formula, space group, case, method, remark, result, experimental value
YPd2Al3, #191, -, DFT-r2SCAN, -, resistivity at 300 K 14.3 μΩ cm, -
SrCoPH, #129, -, PBEsol+DMFT at 600 K with a fixed double counting, -, "magnetic ions' share of the states at the poorer edge of the gap by DMFT, taken as 0 if there is no gap or a wide band sets it 0.0 %", -
Lu, P63/mmc, +2% biaxial strain in the (0001) plane, MACE-MPA-0 (machine-learned potential), -, "energy relative to the unstrained cell 5.848 meV/atom; mean in-plane stress, positive in tension 1.530 GPa", -
AgCrS2, #160, -, r2SCAN+rVV10, -, net magnetic moment 0.00 μB per atom, -
ThMnSnN, #11, -, r2SCAN+rVV10, -, volume 21.2 Å³ per atom, -
ZrRuN, P4/nmm, on the lattice of ZrWN, DFT-PBE, -, net magnetic moment 0.16 μB per atom, -
zinc-blende GaP, F-43m, -1% biaxial strain in the (001) plane, DFT-r2SCAN, -, volume 20.0 Å³ per atom, unstrained GaP (F-43m): volume = 20.24 Å³/atom (diffraction)
ScNb2Al, #216, -, r2SCAN+rVV10, -, formation energy -0.11 eV per atom, -
"500 °C-annealed GaAs with a GaP content of 30% and magnesium doping of 10^19.24 cm⁻³ (growth conditions: 1000 °C, anion share 0.8, 10^−2 bar hydrogen)", -, -, HSE (33% exact exchange) defect energies in mass action, "in holes, at the solubility limit", log10 of the doping limit per cm³ 19.16, -
CoPd, #194, "(10-10) facet, 4.6 Å thick film", MEAM (force field), -, surface energy 1.84 J/m², -
Cr2SiB2, #65, -, DFT-r2SCAN, -, net magnetic moment 0.00 μB per atom, -
Ru2Ga2Al, #139, -, DFT-r2SCAN, -, net magnetic moment 0.00 μB per atom, -
SiO2-STF at T = 355 K and P = 6 bar, -, -, PBE-D3(BJ), -, energy above the quartz form 10.8 kJ/mol per T, -
KNdPdO3, C2/m, -, "r2SCAN, with a core hole", -, mean O 1s binding energy with a core hole 528.68 eV; range of the O 1s binding energies over the sites 0.92 eV, -
Hf2IrGe, #11, -, DFT-r2SCAN, -, formation energy -0.88 eV per atom, -
Rb3HfSbS2, #8, -, DFT-PBE, -, computed least direct gap 0.26 eV, -
TiPt8, #139, -, DFT-r2SCAN, -, volume 15.2 Å³ per atom, volume = 14.96 Å³/atom (diffraction)
RuIr, #123, -, DFT-PBEsol, -, elastic Debye temperature 512.4 K, -
P2Se5, Fdd2, -, DFT-PBEsol, -, hole mass (harmonic mean over directions) 0.834 m_e, -
B27 HfB, -, -, r2SCAN+rVV10, -, computed band gap 0.00 eV, "HfB (cubic, Fm-3m): band gap = 0 eV (a metal, no gap)"
CsMnF4, #148, -, DFT-PBE, -, largest atomic moment 3.07 μB; magnetisation 0.38 T; lead of parallel spins over the best other order 5 meV per magnetic atom, "CsMnF4 (phase not stated): ordered moment = 4.04 μB (for Mn, 2.2 K, neutron powder diffraction)"
MgCdPo2, R3m, -, r2SCAN+rVV10, -, density 6.22 g/cm³; energy above competing phases 4 meV/atom; cohesive energy 2.52 eV/atom, -
CoOs3Al4, #229, -, DFT-PBEsol, -, bulk modulus 237 GPa, -
body-centered cubic Mo, -, -, DFT-PBEsol, doubtful, electron-phonon coupling constant λ 0.431, "electron–phonon coupling constant = 0.41 (bcc, by McMillan's formula, from McMillan equation with mu* = 0.13)"